{"formula": "tetragonal NRuW", "sg": "P4/nmm", "xc": "GGA-PBEsol", "near-Fermi-level density of states (DOS, window half-width ≈ 0.2 eV) [states/eV per atom]": 0.693}
{"formula": "rhombohedral AlH3K", "sg": "R-3m", "xc": "r²SCAN", "density ρ [g/cm^3]": 1.14, "energy above the convex hull of competing phases [meV/atom]": 73, "cohesive energy Ec [eV/atom]": 2.50}
{"formula": "TiBr3", "sg": "P-1", "xc": "r²SCAN+rVV10", "mean atomic volume [A^3/atom]": 28.1, "experimental value": "volume 27.89 Å³/atom (diffraction)"}
{"formula": "CaIr4Ga4", "sg": "I4/mmm", "xc": "r²SCAN", "density ρ [g/cm^3]": 12.28, "energy above the convex hull of competing phases [meV/atom]": -16, "cohesive energy Ec [eV/atom]": 5.24, "DOS at EF [per eV per atom]": 0.29}